First-principles data

Formula & Symmetry & Functional & Remark & Formation energy from the elements [eV per atom] & experiment \\
\hline
CdAlSbTe & Pca21 & r²SCAN+rVV10 & - & -0.37 & - \\
Cd$_{7}$Ga$_{3}$Sb$_{3}$S$_{7}$ & Pmm2, orthorhombic & r2SCAN meta-GGA & - & -0.62 & - \\
Ti$_{6}$Sn$_{2}$N & P-3m1, trigonal & r2SCAN meta-GGA & - & -0.77 & - \\
Pt$_{2}$Nb$_{4}$N$_{3}$ & P-3m1, trigonal & r2SCAN meta-GGA & - & -0.93 & - \\
IrPtSi$_{2}$ & Pmc2$_{1}$, orthorhombic & SevenNet-l3i5 (machine-learned potential) & - & -0.69 & - \\
Ag$_{5}$AuO$_{4}$ & C2/m, monoclinic & DFT (PBEsol) & - & 0.00 & - \\
Ta$_{2}$Al & Fmmm, orthorhombic & RPA@r²SCAN & - & -0.15 & Ta2Al (P42/mnm): formation enthalpy -0.118 eV/atom (298 K, Knudsen effusion mass spectrometry) \\
CrNi5 & P-62m & DFT-LDA & doubtful & -0.01 & - \\
Ba2SrBr6 & P-62m & r²SCAN+D3(BJ) & - & -2.72 & - \\
rock-salt terbium bismuthide & - & r²SCAN+rVV10 & - & -1.15 & - \\
U$_{2}$NpZrN$_{4}$ & P2/m, monoclinic & r2SCAN meta-GGA & - & -1.66 & - \\
GdCu$_{3}$O$_{3}$ & P6$_{3}$/mmc, hexagonal & r2SCAN meta-GGA & - & -1.34 & - \\
Mg$_{4}$NiO$_{5}$ & R-3m, rhombohedral & r²SCAN+U & - & -2.69 & - \\
orthorhombic perovskite sodium tantalate & Pnma, orthorhombic & HSE06 hybrid DFT & - & -2.74 & formation enthalpy -1378 kJ/mol (orthorhombic perovskite, powder, 298 K, oxide melt solution calorimetry with thermochemical cycle) \\
Sc$_{6}$Al$_{2}$O & Fm-3m, cubic & r2SCAN meta-GGA & - & -0.98 & - \\
C5H11NO5 & Cc & r²SCAN+rVV10 & - & -0.66 & - \\
LaPd & Cmcm, orthorhombic & HSE06 hybrid DFT & - & -0.96 & formation enthalpy -150 kJ/mol (298 K, high temperature calorimetry) \\
Y11RuF36 & P1 & r2SCAN meta-GGA & - & -4.22 & - \\
orthorhombic MnNiSi & - & optB88-vdW & doubtful: it includes the strain energy of another functional's geometry & -0.40 & - \\
Ta$_{5}$NbC$_{3}$ & P31m, trigonal & PET-OMAD-S (machine-learned potential) & - & -0.64 & - \\
TaCl5 & C2/m & revPBE+D3 & - & -1.45 & formation enthalpy -859 kJ/mol, or -1.484 eV/atom (monoclinic, 298 K) \\
SiAsPo$_{3}$ & R-3, rhombohedral & r²SCAN+rVV10 & - & 0.07 & - \\
Sn$_{3}$C$_{5}$ & P-43m, cubic & DFT-LDA & - & 1.22 & - \\
TiNbRu$_{3}$Ga & Amm2, orthorhombic & MACE-MPA-0 (machine-learned potential) & - & -0.53 & - \\